Calculated properties

TaBr$_{2}$F$_{2}$ (space group Cmce)
functional: HSE
computed minimum direct energy gap: 1.92 eV

Zr$_{3}$Se$_{2}$S$_{4}$ (space group P-1), two-dimensional (2D) nanosheet, 1-layer
functional: PBE+D3(BJ)
energy of cleavage: 0.41 J/m^2

L12 NbIr$_{3}$
functional: PET-OMAD-S (machine-learned potential)
remark: without LO-TO splitting
top zone-centre optical mode: 164 cm⁻¹

CoFe$_{2}$ReN$_{4}$ (space group I-42m)
functional: r²SCAN
mass density: 7.41 g/cm^3
formation energy with respect to competing phases: 74 meV per atom
E$_{coh}$: 5.13 eV per atom
DOS at E$_{F}$: 0.25 per eV per atom

ε-HfH$_{2}$ (space group I4/mmm), (001) biaxial strain, ε = +0.8%
functional: GGA-PBEsol
phonon-induced electrical resistivity parallel to the basal plane at 300 K: 10.93 micro-ohm cm
phonon-limited resistivity along the c axis at 300 K: 10.96 micro-ohm cm
EPC constant λ: 0.188
average distance an electron travels between collisions at 300 K: 18.76 nm

MnNi$_{3}$Sb$_{2}$ (space group R-3m)
functional: r2SCAN+rVV10
formation enthalpy: -0.17 eV per atom

ZrTa$_{7}$WS (space group P4/nmm), non-spin-polarized
functional: GGA-PBE
V/N: 18.3 Å^3/atom

Hf$_{2}$ZrSe$_{6}$ (space group R-3), two-dimensional (2D) nanosheet, 2-layer slab
functional: PBE+D3(BJ)
energy of cleavage: 0.45 J/m^2

Cs$_{5}$TlTe$_{2}$S (space group Amm2)
functional: HSE
computed minimum direct energy gap: 2.28 eV

RuO$_{2}$ (space group P4$_{2}$/mnm), uniaxially strained by +0.5% along [001]
functional: GGA-PBEsol
lattice constant a: 4.458 Å
c: 3.107 Å
mass density: 7.157 g/cm^3
average nearest-neighbor distance: 1.933 Å
shortest O–neighbor distance in the first coordination shell: 1.933 Å
longest O bond length in the first coordination shell: 1.975 Å
measured: unstrained RuO2 (tetragonal, P42/mnm): a = 4.49, c = 3.11 Å, density = 6970 kg/m³, or 6.97 g/cm³ (298 K)

Tl$_{2}$MgZnF$_{6}$ (space group P4/mmm)
functional: the RPA on the volume (on PBEsol's orbitals)
equilibrium volume V$_{0}$ within the random phase approximation (RPA): 13.94 Å^3/atom

BaSbO$_{3}$ (space group Fm-3m)
functional: HSE
computed minimum direct energy gap: 2.70 eV
measured: smallest direct gap = 2.54 eV (breathing-distorted cubic perovskite, powder, 300 K, diffuse reflectance spectroscopy)

LuB$_{4}$ (space group P4/mbm)
functional: r²SCAN
mass density: 7.43 g/cm^3
formation energy with respect to competing phases: -94 meV per atom
E$_{coh}$: 6.42 eV per atom
DOS at E$_{F}$: 0.09 per eV per atom
measured: density = 7.515 g/cm³ (X-ray density)

Ag$_{3}$PS$_{4}$ (space group Cm)
functional: r²SCAN
mass density: 4.67 g/cm^3
formation energy with respect to competing phases: 10 meV per atom
E$_{coh}$: 3.23 eV per atom

Ti$_{2}$PtAl (space group P3m1)
functional: EAM (force field)
remark: doubtful: it relaxed to a cell whose proportions differ from the given one's by over 8%; without LO-TO splitting
top zone-centre optical mode: 275 cm⁻¹

RbSr$_{3}$AsSe$_{2}$ (space group P4/mmm), Te-on-As substitution, 1 out of 4
functional: MACE-MPA-0 (machine-learned potential)
substitution energy E$_{sub}$: -1.55 eV

K$_{2}$AuBr$_{4}$ (space group P2/m)
functional: r2SCAN+rVV10
mass density: 4.25 g/cm^3
formation energy with respect to competing phases: 59 meV per atom
E$_{coh}$: 2.83 eV per atom

cubic SrF2 (space group Fm-3m)
functional: GGA-PBEsol
ν$_{H}$: 0.295
longitudinal sound velocity v$_{l}$ (polycrystalline): 5.223 km/s
transverse sound velocity v$_{t}$ of the polycrystalline aggregate: 2.817 km/s
Debye temperature derived from elastic moduli: 372.3 K
measured: Poisson's ratio = 0.29 (cubic, 293 K, polycrystal average from single-crystal data), longitudinal speed of sound = 5.208 km/s (300 K, Hill average of single-crystal elastic constants), transverse speed of sound = 2.84 km/s (fluorite, polycrystal), Debye temperature = 374.7 K (fluorite, 298 K, from elastic constants, Hill average of single-crystal constants, ultrasonic pulse)

PbI$_{2}$ (space group Pn-3m)
functional: r2SCAN+rVV10
formation enthalpy: -0.43 eV per atom
measured: PbI2 (CdI2 type, P-3m1): formation enthalpy = -41.85 kcal/mol (298 K)

Sc$_{6}$NiSnTe (space group P-6)
functional: GGA-PBE
site magnetic moment (max.): 0.05 μ_B
J$_{s}$: 0.03 T
abs(P(E$_{F}$)): 10 %
energetic preference for ferromagnetism over the lowest-lying alternative ordering: 0.0 meV per magnetic atom

CdZnHf$_{2}$O$_{6}$ (space group R3)
functional: GGA-PBEsol
static relative permittivity: 18.0

RhIr2 (space group I4/mmm)
functional: LDA
R(58.4 nm) from TDDFT: 28.0 %
R(30.4 nm) from TDDFT: 2.07 %
TD-DFT optical penetration depth δ$_{p}$ at λ = 58.4 nm: 3.8 nm
TD-DFT optical penetration depth δ$_{p}$ at λ = 30.4 nm: 14.0 nm

TaCuZn (space group Imma)
functional: GGA-PBE
mass density: 11.90 g/cm^3
formation energy with respect to competing phases: 67 meV per atom
E$_{coh}$: 4.26 eV per atom
DOS at E$_{F}$: 1.17 per eV per atom

SrCd (space group Pm-3m)
functional: r²SCAN
EPC constant λ: 0.375
average distance an electron travels between collisions at 300 K: 7.689 nm